Simulation summary

rhombohedral Ge3Ir2Te3 in No. 148 by r²SCAN+rVV10 => modulus of rigidity 71 GPa, E 176 GPa
Ce2YTiN5 in Cmc21 by DFT-r2SCAN => E_f -1.64 eV atom⁻¹
Ce(001) in contact with VB(101) by r²SCAN+rVV10 => work of separation 3.47 J/m², min(W_sep, 2γ_metal) 2.92 J/m², θ_c 0 deg, interfacial separation 2.00 Å
rhombohedral Sc2PTe in No. 160 by DFT-r2SCAN => optical reflectivity R at 450 nm 40 %, optical reflectivity R at 550 nm 38 %, optical reflectivity R at 633 nm 37 %, optical reflectivity R at 650 nm 39 %
tetragonal silver nickel fluoride Ag4NiF6 in No. 128 by r²SCAN+U shifted to the HSE06 gap => calculated absorption onset relative to the band gap 0.91 eV, photon energy hν at the 10 per micron onset of direct absorption 4.89 eV, α_dir(589 nm) 0.00 per μm, ideal solar cell efficiency for a 0.5 μm thick absorber with direct absorption only 1.7 %
hexagonal La2O3 in P-3m1, vacancy of La next to a vacancy of O by DFT-HSE06 (remark: v_La–v_O(-5) may not be converged) => association energy for (v_La–v_O)′′′′′ from v_La′′′ + v_O′′ (> 0 is attractive) -0.59 eV
CsGdTe2 in R-3m by DFT-HSE06 => calculated energy gap 1.93 eV
tetragonal cobalt zinc germanide Co2ZnGe(110) in No. 123, 4.0-Å-thick slab by DFT-PBEsol => net spin moment 0.38 μ_B/atom
tetragonal Ca-Mg-Pt compound CaMg9Pt2 in No. 141 by DFT-r2SCAN => energy width ΔE of the hyperbolic window 0.00 eV, average interband ε₂ between 800 and 2500 nm 49
Be2Cd3SSe4 in Imm2 by PET-MAD-S 1.6 (machine-learned potential) (remark: without LO-TO splitting) => maximum zone-center phonon frequency (no LO-TO splitting) 503 cm^-1
Sb4Se3S3 in Pmc21, interstitial P by r²SCAN+rVV10, against HSE06's band edges => depth of the donor charge transition level from the CBM 0.41 eV, energy of the defect's acceptor level (E_VBM = 0) 1.08 eV, depth of the defect's deepest level from the nearer band edge 0.65 eV
Ca2Ni2Sn in Immm by DFT-r2SCAN => interband part of Im ε(ω) at a photon energy of 3 eV 11, interband part of Im ε(ω) at a photon energy of 5 eV 5.0
aluminum arsenide AlAs, p-type carriers by r²SCAN with spin–orbit coupling => Seebeck coefficient S at T = 900 K and doping concentration 1e+18 cm⁻³ 687 uV/K, Seebeck coefficient S at T = 900 K and doping concentration 1e+19 cm⁻³ 490 uV/K, Seebeck coefficient S at T = 900 K and doping concentration 1e+20 cm⁻³ 298 uV/K, Seebeck coefficient S at T = 900 K and doping concentration 1e+21 cm⁻³ 138 uV/K
trigonal Ho2O2Se(0001) covered by hexagonal Ti3Al(0001) by r²SCAN+rVV10 => shortest interatomic distance across the interface 1.98 Å, interfacial dipole energy 1.79 eV
Ir(111)/single-layer SnSe2 contact by r²SCAN+rVV10 (remark: the sheet didn't stay whole) => unrelaxed work of adhesion 4.45 J/m², interfacial spacing 1.91 Å, contact work function 5.54 eV, E_vac(with sheet) − E_vac(without sheet) -0.00751 eV
rhombohedral lanthanum iridium palladium telluride La8Ir3PdTe4 in No. 166 by r²SCAN+rVV10 => optical reflectivity R at 450 nm 43 %, optical reflectivity R at 550 nm 35 %, optical reflectivity R at 633 nm 32 %, optical reflectivity R at 650 nm 30 %
tetragonal copper cadmium indium sulfide CuCd2InS4 in No. 121, n-type conduction by HSE06 with spin–orbit coupling => Seebeck coefficient S at T = 600 K and doping concentration 1e+18 cm⁻³ -352 uV/K, Seebeck coefficient S at T = 600 K and doping concentration 1e+19 cm⁻³ -169 uV/K, Seebeck coefficient S at T = 600 K and doping concentration 1e+20 cm⁻³ -54 uV/K
B4C in Cm, self-trapped electron by DFT-r2SCAN (remark: no self-trapped carrier was found) => polaron stabilization energy 0.00 eV
orthorhombic barium lanthanum selenide BaLa2Se4 in No. 63 by r²SCAN+rVV10 => incompressibility 51 GPa
monoclinic C7H4CdN4O3 in No. 14 by r²SCAN+rVV10 => electron band mass 8.50 mₑ
vertical WS2/WSe2 heterostructure of monolayers by r²SCAN+rVV10 => binding energy between the layers 17.65 meV/Å^2, interlayer spacing 3.541 Å, interface dipole potential step 0.027 eV
AuGaTe2 in I-42d, +1.2% uniaxial strain along [110] by MACE-MPA-0 (machine-learned potential) => lowest optical phonon frequency at Γ (imaginary shown as negative) 25.00 cm^-1
monoclinic Ni-In-Ga compound Ni4In3Ga2 in No. 12 by DFT-r2SCAN => bare Drude plasma energy 4.51 eV, lowest bare plasma energy over all polarisations 3.71 eV, energy of the lowest plasmon mode 13.67 eV, localized surface plasmon resonance quality factor −ε_1/ε_2 at 633 nm 0.09, solar absorptance of an opaque sample 40 %, visible light transmission (VLT) through a 10 nm film 28 %
monoclinic strontium calcium plutonium oxide Sr2CaPuO6 in No. 14 by DFT-HSE06 => calculated energy gap 2.69 eV
MgFeRh2 in P4/mmm by DFT-r2SCAN => optical reflectivity R at 450 nm 60 %, optical reflectivity R at 550 nm 58 %, optical reflectivity R at 633 nm 54 %, optical reflectivity R at 650 nm 54 %
monoclinic Ba6Sb2AsSe in No. 14 by r²SCAN+rVV10 => E_f -1.42 eV atom⁻¹
cubic Sc-Co-Pd-Al compound ScCoPdAl(110) in No. 216, 6.5-Å-thick slab by DFT-PBEsol (remark: doubtful) => largest local spin magnetic moment μ_spin 0.376 Bohr magnetons
c-In2O3, defect pair of a missing indium atom and a tungsten-on-indium substitution by DFT-HSE06 (remark: the host may rearrange around W_In–v_In(+3); v_In(+2) can rearrange into a lower defect; the host may rearrange around v_In(+2)) => association energy for Fermi level at the host's own trapped hole's level (> 0 is attractive) 0.13 eV
cubic niobium aluminum antimonide Nb6AlSb(211) in No. 200 by DFT-PBEsol => work function Φ 3.92 eV
Fe2P in I4/mcm by SOGGA => calculated energy gap 0.00 eV [experiment: Fe2P (P-62m): band gap 0 eV (metallic, no gap)]
V2CAs MAX phase by DFT-r2SCAN => zz component of the V electric-field-gradient tensor in its principal axis system 1.37 ×10²¹ V/m², electric field gradient asymmetry η at the vanadium nucleus 0.00, abs(C_Q) for V 1.72 MHz, highest pure quadrupole resonance frequency of vanadium 0.369 MHz, zz component of the C electric-field-gradient tensor in its principal axis system 0.31 ×10²¹ V/m², electric field gradient asymmetry η at the carbon nucleus 0.00
orthorhombic copper aluminum germanide Cu6AlGe in No. 25 by DFT-r2SCAN => interband part of Im ε(ω) at a photon energy of 3 eV 10, interband part of Im ε(ω) at a photon energy of 5 eV 7.4